The first ionisation energy is 720 kJ/mol for Rh, 804 kJ/mol for Pd, 731 kJ/mol for Ag, 868 kJ/mol for Cd, 558 kJ/mol for In, 709 kJ/mol for Sn, 831 kJ/mol for Sb, 869 kJ/mol for Te, 1008 kJ/mol for I and 1170 kJ/mol for Xe.